{"compound": "CsScHfO₄", "space_group": "P1̄, triclinic", "method": "r2SCAN meta-GGA", "atomic volume [Å³ per atom]": 17.9}
{"compound": "KNO2", "space_group": "Cm", "method": "HSE06 hybrid DFT", "atomic volume [Å³ per atom]": 19.0, "lab value": "volume = 18.41 Å³/atom (diffraction)"}
{"compound": "Ca₂CuCl₅", "space_group": "C2/m, monoclinic", "method": "r²SCAN+rVV10", "atomic volume [Å³ per atom]": 27.3}
{"compound": "Tl2CuRhCl6", "space_group": "R3", "method": "r2SCAN meta-GGA", "atomic volume [Å³ per atom]": 24.8}
{"compound": "CsAgMgSe₂", "space_group": "I4̄m2, tetragonal", "method": "HSEsol", "atomic volume [Å³ per atom]": 27.5}
{"compound": "Pb4Te3Se", "space_group": "Pm-3m", "method": "GFN1-xTB (tight binding)", "atomic volume [Å³ per atom]": 29.2}
{"compound": "LaIrP", "space_group": "I4₁md, tetragonal", "system": "(110) biaxial strain, ε = -0.75%", "method": "r2SCAN meta-GGA", "atomic volume [Å³ per atom]": 20.5}
{"compound": "AuIn2", "space_group": "Fm-3m", "system": "-1% uniaxial strain along [110]", "method": "DFT (PBEsol)", "atomic volume [Å³ per atom]": 23.2, "lab value": "unstrained AuIn2 (Fm-3m): volume = 22.91 Å³/atom (diffraction)"}
{"compound": "BaSrCd₄As₄", "space_group": "C2/m, monoclinic", "method": "PET-OMAD-S (machine-learned potential)", "atomic volume [Å³ per atom]": 25.9}
{"compound": "CsHfReO6", "space_group": "Imma", "method": "r2SCAN meta-GGA", "atomic volume [Å³ per atom]": 16.2}
{"compound": "Pb₂MgF₆", "space_group": "P3̄m1, trigonal", "method": "r²SCAN+rVV10", "atomic volume [Å³ per atom]": 12.8}
{"compound": "ScAuGe", "space_group": "P63mc", "method": "r2SCAN meta-GGA", "atomic volume [Å³ per atom]": 18.7, "lab value": "volume = 18.34 Å³/atom (diffraction)"}
{"compound": "Ru₃NiCuAl₃", "space_group": "Amm2, orthorhombic", "method": "DFT (PBEsol)", "atomic volume [Å³ per atom]": 12.8}
{"compound": "Zn₂TeSe", "space_group": "P4̄m2, tetragonal", "method": "DFT (PBEsol)", "atomic volume [Å³ per atom]": 25.8}
{"compound": "LuBO₃", "space_group": "Pnma, orthorhombic", "method": "DFT (PBE)", "atomic volume [Å³ per atom]": 10.6, "lab value": "LuBO3 (R-3c): volume = 11.31 Å³/atom (diffraction)"}
{"compound": "zinc-blende ZnO", "system": "(001) biaxial strain, ε = +0.75%", "method": "DFT (PBE)", "atomic volume [Å³ per atom]": 12.3, "lab value": "unstrained ZnO (P63mc): volume = 11.90 Å³/atom (293 K, diffraction)"}